monoclinic LaNi<sub>8</sub>P<sub>2</sub> (C2/m)
functional: r²SCAN
mass per unit volume: 8.10 g/cm3
energy relative to competing phases: 32 meV per atom
cohesive energy of the solid: 4.84 eV/atom
density of states at the Fermi energy: 0.59 per eV per atom

rhombohedral BaF<sub>6</sub>Ge (R-3m)
functional: r²SCAN
bulk modulus B<sub>0</sub>: 60 GPa

orthorhombic CuF<sub>48</sub>N<sub>8</sub>O<sub>16</sub>P<sub>7</sub> (Cmmm)
functional: HSE06+D3
mass per unit volume: 2.59 g/cm3
energy relative to competing phases: 38 meV per atom

A15 SnTa<sub>3</sub>
functional: r²SCAN
highest phonon frequency ω<sub>max</sub>: 202 cm⁻¹
first moment of the normalized phonon density of states: 127 cm⁻¹
Debye temp. (from avg. phonon frequency): 243 K
width of the widest forbidden frequency range between phonon bands: 0 cm⁻¹
energy of zero-point lattice vibrations: 23.5 meV per atom
gravimetric heat capacity at constant volume (298 K): 0.146 J/(g K)

HfTaPt4 (C2/m)
functional: r²SCAN
absorption cross section per unit volume of a small sphere in water from 400 to 700 nm: 7.0 μm²/μm³
absorption cross section per unit volume of a small sphere in water from 700 to 1350 nm: 6.3 μm²/μm³

SeOF2 (Pca21)
functional: r2SCAN+rVV10
volume: 15.4 Å³ per atom
lab value: volume = 16.44 Å³/atom (diffraction)

VFeCoNi (Pmmm)
functional: MACE-MPA-0 (machine-learned potential)
remark: without LO-TO splitting
highest Γ-point phonon frequency: 280 cm⁻¹

cubic Co<sub>3</sub>Si<sub>2</sub>TcV<sub>2</sub> (Pn-3m)
functional: r²SCAN
volume: 11.7 Å³ per atom

monoclinic C<sub>6</sub>H<sub>14</sub>O (C2/m)
functional: r2SCAN + SOC
valence-band spin splitting: 0.00 meV
valence-band spin-splitting strength α<sub>v</sub>: 0.00 eV Å
conduction-band spin splitting Δ<sub>c</sub>: 0.00 meV
k-linear conduction-band spin-splitting coefficient: 0.00 eV Å

glassy 66.3HfO<sub>2</sub>–12.4La<sub>2</sub>O<sub>3</sub>–21.3TiO<sub>2</sub> (mol%)
functional: r2SCAN+rVV10
remark: a learned potential made the glass
isochoric specific heat capacity from harmonic phonons at 100 K: 0.136 J/(g K)
isochoric specific heat capacity from harmonic phonons at 150 K: 0.201 J/(g K)
isochoric specific heat capacity from harmonic phonons at 200 K: 0.251 J/(g K)
isochoric specific heat capacity from harmonic phonons at 250 K: 0.289 J/(g K)
isochoric specific heat capacity from harmonic phonons at 300 K: 0.316 J/(g K)
isochoric specific heat capacity from harmonic phonons at 400 K: 0.350 J/(g K)

monoclinic CoCuLa<sub>4</sub> (P2<sub>1</sub>/m)
functional: r²SCAN
remark: metallic, and in good metals electrons carry most of the heat
bulk/shear modulus ratio: 2.53
longitudinal sound velocity: 2.77 km s⁻¹
sound velocity v<sub>T</sub> (shear mode): 1.41 km s⁻¹
average speed of sound: 1.58 km s⁻¹
Debye characteristic temperature: 154 K
minimum lattice contribution to the thermal conductivity: 0.33 W m⁻¹ K⁻¹

triclinic GaHTe (P-1)
functional: rVV10
minimum optical phonon frequency ω<sub>min</sub> at the Γ point (imaginary modes negative): 44.16 cm⁻¹

Co8N (Fm-3m)
functional: r²SCAN
absorption cross section per unit volume of a small sphere in water from 400 to 700 nm: 13 μm²/μm³
absorption cross section per unit volume of a small sphere in water from 700 to 1350 nm: 4.3 μm²/μm³

tetragonal InMgRh<sub>2</sub> (P4/mmm)
functional: r²SCAN
ρ<sub>ph</sub>(300 K) in the ab plane: 4.170 uOhm cm
phonon-induced electrical resistivity in the c direction at 300 K: 4.197 uOhm cm
electron-phonon mass enhancement parameter λ: 0.107
electronic mean free path at T = 300 K: 32.45 nm

hexagonal GePd<sub>2</sub> (P-62m), under biaxial strain of -3% in the (0001) plane
functional: rev-vdW-DF2
volume: 15.0 Å³ per atom

tetragonal Al<sub>5</sub>TaTi<sub>4</sub> (P4/mmm)
functional: r²SCAN
ε<sub>2</sub>^inter(0.5 eV): 63
ε<sub>2</sub>^inter(0.75 eV): 33
ε<sub>2</sub>^inter(1 eV): 24
ε<sub>2</sub>^inter(1.25 eV): 23
ε<sub>2</sub>^inter(1.5 eV): 20
ε<sub>2</sub>^inter(2 eV): 17